Calculations on CuHgSeI (Pna21) with r2SCAN+rVV10 yield an electron effective mass of 0.23 electron masses.

With r2SCAN meta-GGA, we obtain for cubic BaCa3Pd (Pm-3m) a largest atomic moment of 0.16 μB, a magnetisation of 0.03 T, a size of the spin polarisation at Fermi level of 47 % and a lead of parallel spins over the best other order of 52 meV per magnetic atom.

Calculations on β-silicon carbide with DFT (PBE) yield an electron effective mass of 0.29 electron masses. In the lab, it shows an electron mass of 0.31 m_e (zincblende).

Calculations on Cs2PbTa2O7 (Fmm2) with HSE06 hybrid DFT yield a calculated band gap of 3.99 eV.

With optB88-vdW, we obtain for a sheet of orthorhombic Sb2Se3 (Pnma) (2 layers) a cleavage energy of 0.47 J/m².

With r2SCAN+U, we obtain for tetragonal CaFeTc2O6 (P4_2/nmc) a density of 5.81 g/cm³ and an energy above competing phases of 4 meV/atom.

With HSE06 hybrid DFT, we obtain for trigonal copper antimony ditelluride (CuSbTe2) (P3m1) a calculated band gap of 0.81 eV.

With DFT-LDA, we obtain for hexagonal ScNbN2 (P6_3/mmc) a magnetic moment of 0.00 μB per atom.

With r2SCAN meta-GGA, we obtain for a sheet of BiAsSe2Te (remark: doubtful) an ionization energy of 5.94 eV.

Calculations on rhombohedral Be2(BO3)F (R32) with HSE06 hybrid DFT yield a calculated least direct gap of 8.27 eV.

Calculations on a two-dimensional structure of alpha-germanium monoselenide (Pnma) (1L) with rev-vdW-DF2 yield a cleavage energy of 0.48 J/m².

Calculations on trigonal ScInAlN3 (P3m1) (+3% strain along [0001], no Poisson relaxation) with DFT (PBEsol) yield a lowest optical phonon at the zone centre (negative if imaginary) of 115.8 cm⁻¹.

With r2SCAN meta-GGA, we obtain for hexagonal Zr2NiGa3 (P6_3/mmc) a magnetic moment of 0.29 μB per atom.

With r2SCAN with independent particles and HSE06's gap, at long wavelengths, we obtain for rhombohedral LiMoAsO6 (R3) a long-wave birefringence by independent particles of 0.008 and a long-wave refractive index by independent particles of 2.42.

With PBE0, we obtain for rhombohedral NaNCS (R3m) a calculated band gap of 5.65 eV.

Calculations on orthorhombic Ge2SeBr2 (Pmn2_1) with G0W0 with spin-orbit coupling yield a calculated band gap of 1.65 eV.

With HSE06 hybrid DFT, we obtain for orthorhombic NaTl2VO4 (Imm2) a calculated least direct gap of 3.83 eV.

Calculations on tetragonal LiAlC (P4/nmm) with HSE06 hybrid DFT yield a calculated least direct gap of 3.75 eV.

With r2SCAN meta-GGA, we obtain for orthorhombic Nb2RuIrGe2 (Pmc2_1) a density of 11.13 g/cm³, a cohesive energy of 6.20 eV/atom and a states at Fermi level of 0.72 per eV per atom.

Calculations on η2-AlCu (C2/m) with EAM (force field) yield a volume of 13.4 Å³ per atom. Experiment gives it a volume of 14.03 Å³/atom (diffraction).

With r2SCAN meta-GGA, we obtain for LiTbW2O8 (C2) (remark: without LO-TO splitting) a highest zone-center phonon of 926 cm⁻¹.

With DFT-LDA, we obtain for trigonal platinum(IV) sulfide (PtS2) (P-3m1) a shear modulus (Hill average) of 62.21 GPa, a Young's modulus (Hill average) of 150.9 GPa, an elastic constant C11 of 261.5 GPa, an elastic constant C12 of 81.94 GPa, an elastic constant C13 of 48.40 GPa and an elastic constant C33 of 73.15 GPa.

With r2SCAN meta-GGA, we obtain for trigonal Ca2Ni (P-3m1) a density of 2.49 g/cm³, a cohesive energy of 3.01 eV/atom and a states at Fermi level of 0.975 per eV per atom.

With r2SCAN meta-GGA, we obtain for triclinic Na3LiWO5 (P-1) a density of 4.98 g/cm³, an energy above competing phases of -2 meV/atom and a cohesive energy of 4.93 eV/atom.